formula, symmetry, case, method, remark, result, lab value
Sm2Co9Ga8, R-3m, -, r2SCAN, -, ρ 8.50 g/cm3; energy relative to competing phases 21 meV atom⁻¹; density of states at the Fermi energy 0.42 per eV per atom, -
LiAlTaP3, Ama2, +3% shear strain between [001] and [010], r2SCAN, -, N(E) within ~0.4 eV of EF 0.259 states/eV per atom, -
Na6Ba2CdO6, P-31m, -, HSE06, -, calculated minimum direct band gap 3.13 eV, -
SrMoO4, I41/amd, -, r2SCAN, -, ρ 4.09 g/cm3; energy relative to competing phases 39 meV atom⁻¹; atomisation energy per atom 5.86 eV/atom, "SrMoO4 (scheelite, I41/a): density = 4.662 g/cm³"
Na2CdSiO4, Pmn21, -, DD-r²SCANH with spin-orbit coupling, -, DD-r2SCANH minimum direct gap minus fundamental gap 0.00 eV, -
cubic Al1 Sc2 Si1, Fm-3m, -, PBE, -, ΔEf -0.40 eV/atom, -
hexagonal Li1 Nb1 Te2, P63/mmc, -, PET-OMAD, -, thermal pressure coefficient at 300 K from a machine-learning potential 1.52 MPa/K, -
B4 magnesium monosulfide, -, -, PBEsol, without LO-TO splitting, maximum zone-center phonon frequency (no LO-TO splitting) 339 1/cm, MgS (Fm-3m): highest zone-centre phonon = 240 cm⁻¹ (infrared spectroscopy)
MgO, Fm-3m, +2% biaxial strain in the (110) plane, vdW-DF, -, calculated Eg (direct) 4.005 eV, "unstrained MgO (magnesia, Fm-3m): band gap = 7.8 eV"
rhombohedral Ag2 Ra1 Rb4 Sr1, R3m, -, r²SCAN+rVV10, -, total magnetic moment per atom 0.00 μB/atom, -
tetragonal Ir1 Mg1 O6 Sr2, I4/m, -, r2SCAN, -, largest atomic magnetic moment 1.11 μB; magnetization 0.00 T; magnetic energy difference ΔE = E_other − EFM (lowest-energy other order) -81 meV per magnetic atom, -
orthorhombic Cs3 Cu1 Pd1 S4, Cmcm, -, HSE06, -, calculated minimum direct band gap 1.47 eV, -